Simulation summary

- ScTaFe4 (F-43m): DFT-r2SCAN density of states at the Fermi level with spin-orbit coupling 0.60 per eV per atom, cohesive energy per atom with spin-orbit coupling (SOC) 5.12 eV/atom
- amorphous Hf90Ge5Te5 oxide: r²SCAN+rVV10 (remark: a learned potential made the glass) density ρ 9.04 g cm⁻³
- PtAu3Zn8 (Fmmm): DFT-r2SCAN cell volume per atom 17.2 Å3/atom
- Sc-Mg compound ScMg₈ (#139): DFT-r2SCAN density of states at the Fermi level 0.49 per eV per atom
- La10Sn3Ge3 (P-62m): DFT-r2SCAN number of 5d electrons per lanthanum atom in filled states 2.1, centroid of the occupied La 5d PDOS (EF = 0) -1.60 eV, number of 4f electrons per lanthanum atom in filled states 0.1, centroid of the occupied La 4f PDOS (EF = 0) -1.21 eV, number of 5s electrons per tin atom in filled states 1.3, centroid of the occupied Sn 5s PDOS (EF = 0) -7.04 eV
- Pd-Ag-Au compound Pd₅Ag₂Au₂ (#2): DFT-r2SCAN zz component of the Ag electric-field-gradient tensor in its principal axis system 0.75 ×10²¹ V/m²
- indium aluminum oxide InAlO₃ (#11): DFT-PBEsol static k value 8.6
- C₁₃H₁₅NO₃ (#9): r²SCAN+rVV10 cell volume per atom 8.8 Å3/atom
- magnesium chromium oxide MgCrO₄ (#63): HSE06+BSE Eb (lowest direct exciton) 2.165 eV, EX (lowest bright state) 2.121 eV
- cesium rubidium manganese chloride Cs₃Rb₃MnCl₈ (#166): r²SCAN+U+rVV10 effective mass of electrons in the (001) plane 0.52 m_0, electron effective mass along c 0.55 m_0
- SrPdWO6 (P312): DFT-r2SCAN (remark: signs depend on the cell's orientation) ionic part of the EO coefficient r22 1.50 pm/V, ionic part of the EO coefficient r41 -0.33 pm/V
- Ir-Sn compound Ir₃Sn₄ (#166): DFT-PBEsol density of states within about 0.2 eV of the Fermi energy 0.415 states/eV per atom
- Ba-Pt-Au compound Ba₂PtAu₃ (#25): DFT-r2SCAN unscreened plasma frequency 3.63 eV, rms electron group velocity at EF 6.84 ×10⁵ m/s, interconnect figure of merit ρλ 26.7 ×10⁻¹⁶ Ω m², minimum plasma frequency 2.78 eV, ωp,max 4.17 eV, best-axis ρλ 19.4 ×10⁻¹⁶ Ω m²
- In3AlSb4 (P3m1): DFT-r2SCAN (remark: without LO-TO splitting) ω_max(Γ) 308 1/cm
- Hf-Zn compound Hf₃Zn₅ (#63): DFT-r2SCAN density of states at the Fermi level with spin-orbit coupling 0.51 per eV per atom, cohesive energy per atom with spin-orbit coupling (SOC) 3.42 eV/atom
- tetragonal BaO₃Ti (#99), Ti-site Mo (MoTi): r²SCAN with HSE06 band edges (remark: further charges may be stable; By its imaginary polar vibration the perfect crystal would distort at 0 K, and these numbers are for the undistorted form) zero-phonon line for hole capture in charge state +1 2.47 eV, lattice reorganization energy λ (h⁺ capture, initial q = +1) 0.87 eV, mean phonon energy ħω for hole capture at q = +1 76 meV, lower bound on the electron–phonon coupling strength (Huang–Rhys S) for hole capture at defect charge +1 11.4, classical activation barrier to radiationless hole capture at a centre of charge +1 0.73 eV, photoluminescence peak energy for radiative recombination of a valence-band hole with the defect in charge state +1 1.59 eV
- NaFeO2 (Pna21): rVV10 enthalpy of formation -1.66 eV/atom; vs measured: formation enthalpy = -1.809 eV/atom (orthorhombic, 298 K)
- thallium manganese indium oxide TlMnIn₂O₆ (#1): r²SCAN+U shifted to the HSE06 gap refractive index at 589 nm for light polarized at 43° to a 2.34, refractive index at 589 nm in a direction 59° from the b axis 2.36, principal refractive index at 589 nm (axis inclined 27° to c) 2.47
- strontium zinc ruthenium oxide Sr₆ZnRu₂O₁₂ (#12): DFT-r2SCAN m*_DOS (electrons) 20 m_0, effective conduction band density of states (300 K) 2.2e+21 per cm³, energy of the next same-spin conduction band above the lowest conduction band 0.01 eV, effective hole mass 3.5 m_0, valence band DOS mass 3.9 m_0, effective density of states for holes at room temperature 1.9e+20 per cm³
- calcium hafnium nitride CaHfN₂ (#166): DFT-HSE06 calculated VBM–CBM gap 1.45 eV
- zinc oxide ZnO (#186), He diffusing interstitially, wurtzite, neutral: DFT-r2SCAN migration barrier height along [0 0 1] 0.93 eV, upper bound to the energy barrier for migration in three dimensions 1.27 eV
- strontium indium iodide SrIn₂I₄ (#12): DFT-PBEsol (remark: without LO-TO splitting) ω_max(Γ) 132 1/cm
- hafnium telluride Hf₃Te₂ (#139), temperature: 600 K: r²SCAN+rVV10 median phonon mean free path for heat conduction 19 nm, median group velocity of heat-carrying phonons 1.9 km/s, median heat-carrier lifetime 8.2 ps
- potassium silver lead fluoride K₂AgPbF₈ (#2): DFT-r2SCAN TCW -0.75 K
- sodium gadolinium iodide Na₃GdI₆ (#5): r²SCAN+rVV10 Js 0.22 T
- Ir3Te2Se4 (C2/m): DFT-r2SCAN optical reflectivity R at 450 nm 50 %, optical reflectivity R at 550 nm 49 %, optical reflectivity R at 633 nm 47 %, optical reflectivity R at 650 nm 47 %
- CuZn3InS5 (P1): r²SCAN shifted to the HSE06 gap static index of refraction (electronic only) 2.39, high-frequency dielectric constant ε∞ 5.72, n at 589 nm 2.58, long-wavelength birefringence 0.031, optical anisotropy Δn (589 nm) 0.036, photon energy at which the direct absorption coefficient reaches 1 μm⁻¹ 2.25 eV
- Cu-Au-Ga compound Cu₇Au₃Ga₄ (#12): DFT-r2SCAN cell volume per atom 14.0 Å3/atom
- rubidium thallium calcium iodide RbTlCaI₄ (#107): r²SCAN+rVV10 first-neighbor distance r(Ca–I) 3.00 Å, first-neighbor distance r(Tl–I) 3.32 Å, first-neighbor distance r(Rb–I) 3.48 Å
- F₂O₄V₃ (#2): r²SCAN+U mh* at 9° from [101] 2.4 m_0, mh* at 17° from [101̄] 4.2 m_0, hole effective mass mh* at 10° from the b* axis 7.6 m_0
- niobium arsenide NbAs₂ (#205): DFT (LDA) (remark: doubtful: it includes the strain energy of another functional's geometry) enthalpy of formation 0.20 eV/atom
- Ba₅In₄S₇Te₄ (#44), structure relaxed with r2SCAN+rVV10: G0W0@PBE calculated VBM–CBM gap 2.24 eV; vs measured: band gap = 2.13 eV (optical absorption edge)